Values from experiment

## Cs2NaEuCl6 (Fm-3m, Z = 4, X-ray powder diffraction)
Measured results
unit-cell volume: 1263 Å³

## HfAl3 (TiAl3 type, I4/mmm, 16 atoms per cell, face-centred tetragonal cell)
Measured results
unit-cell volume: 274.2 Å³

## Tm2Ti2O7 (Fd-3m, 88 atoms per cell, X-ray diffraction)
Measured results
unit-cell volume: 1016 Å³

## TbAl3(BO3)4 (R32, hexagonal axes, Z = 3, single crystal, 100 K, single-crystal X-ray diffraction)
Measured results
unit-cell volume: 543.6 Å³

## MgAl2O4 (Fd-3m, Z = 8, diffraction)
Measured results
unit-cell volume: 552.7 Å³

## Li2MgPb (Cu2MnAl type, Fm-3m, 16 atoms per cell)
Measured results
unit-cell volume: 311.8 Å³

## K2S2O6 (K1_1 type, P321, 30 atoms per cell)
Measured results
unit-cell volume: 522 Å³

## VCoB3 (Cmcm, Z = 4, diffraction)
Measured results
unit-cell volume: 159 Å³

## KI (Fm-3m, Z = 4, 298 K)
Measured results
unit-cell volume: 350.4 Å³

## SiC (6H, P63mc, 12 atoms per cell, X-ray diffraction)
Measured results
unit-cell volume: 123.9 Å³

## BaTeWO5F2 (P21/c, Z = 4, 293 K, diffraction)
Measured results
unit-cell volume: 607 Å³

## CaC2 (I, tetragonal, I4/mmm, 6 atoms per cell)
Measured results
unit-cell volume: 96.54 Å³

## GdB12 (Fm-3m, 52 atoms per cell)
Measured results
unit-cell volume: 425.9 Å³

## Ca2BeSi2O7 (gugiaite, melilite structure, P-421m, Z = 2)
Measured results
unit-cell volume: 276 Å³

## MoH8C6O3 (P212121, 72 atoms per cell, 173 K, diffraction)
Measured results
unit-cell volume: 724.3 Å³

## Yb (P63/mmc, 2 atoms per cell, diffraction)
Measured results
unit-cell volume: 83.25 Å³

## Ba5(PO4)3Cl (apatite, P63/m, Z = 2)
Measured results
unit-cell volume: 697.4 Å³

## MnSb (NiAs type, P63/mmc, 4 atoms per cell, composition may deviate from nominal)
Measured results
unit-cell volume: 84.97 Å³

## TlFe3(OH)6(SO4)2 (dorallcharite, R-3m, hexagonal axes, Z = 3)
Measured results
unit-cell volume: 821.9 Å³

## CaGaN (Z phase, filled θ-CuTi type, P4/nmm, 6 atoms per cell)
Measured results
unit-cell volume: 96.33 Å³

## Cr2Ti (C15, Fd-3m, 24 atoms per cell)
Measured results
unit-cell volume: 334.7 Å³

## CdF2 (CaF2 type, Fm-3m, 12 atoms per cell, powder, 303 K, X-ray diffraction)
Measured results
unit-cell volume: 157.3 Å³

## C3H7O5N (P21/c, 64 atoms per cell, 295 K, diffraction)
Measured results
unit-cell volume: 559.9 Å³

## SrAl2H2 (P-3m1, 5 atoms per cell)
Measured results
unit-cell volume: 83.85 Å³

## Ag2GeS3 (Cmc21, 24 atoms per cell, diffraction)
Measured results
unit-cell volume: 529.5 Å³

## Ti3SiC2 (Ti3SiC2 type, P63/mmc, 12 atoms per cell)
Measured results
unit-cell volume: 144 Å³

## Ti2Se (Pnnm, 36 atoms per cell, diffraction)
Measured results
unit-cell volume: 592.5 Å³

## H7C2SN4Cl (P21/c, 60 atoms per cell, 295 K, diffraction)
Measured results
unit-cell volume: 655.5 Å³

## Cr2NiO4 (I41/amd, 28 atoms per cell, polycrystal, X-ray diffraction)
Measured results
unit-cell volume: 286.7 Å³

## NaMnAsO4 (Pnma, Z = 4, diffraction)
Measured results
unit-cell volume: 357.2 Å³

## LuMnSi (Pnma, Z = 4, polycrystal, 295 K, powder X-ray diffraction)
Measured results
unit-cell volume: 212.4 Å³

## RbCdCO3F (P-6c2, 14 atoms per cell, 293 K, diffraction)
Measured results
unit-cell volume: 213.2 Å³